Computed values

formula	symmetry	case	method	volume [Å^3/atom]	measured
BiB2AsO6	P1	-	DFT-r2SCAN	13.0	-
TiNiCu	I4mm	-	DFT-r2SCAN	12.6	-
B2 W0.5Mo0.5	Pm-3m	-	PW91	16.0	-
Ba3SnSe3Cl2	P63/mcm	-	r²SCAN+rVV10	29.3	-
LaRuIr2Si2	Imma	-	DFT-r2SCAN	16.6	-
cubic BAs	F-43m	at 6 GPa	PET-OMat-S (machine-learned potential)	13.4	BAs (F-43m) at ambient pressure: volume = 13.63 Å³/atom (diffraction)
ScCoBi	F-43m	-	DFT-r2SCAN	20.3	-
NbMo3	P4/mmm	-	DFT-PBEsol	15.8	-
Li2BaSnSe4	I-42m	-	DFT-r2SCAN	27.3	-
C15 Rh2La	Fd-3m	-	DFT (LDA)	17.8	volume = 18.49 Å³/atom (diffraction)
CsLi(N3)2	I-42d	-	DFT-r2SCAN	18.9	-
Na2PdCl4	P21/c	-	r²SCAN+rVV10	22.4	Na2PdCl4 (P4/ncc): volume = 24.56 Å³/atom (diffraction)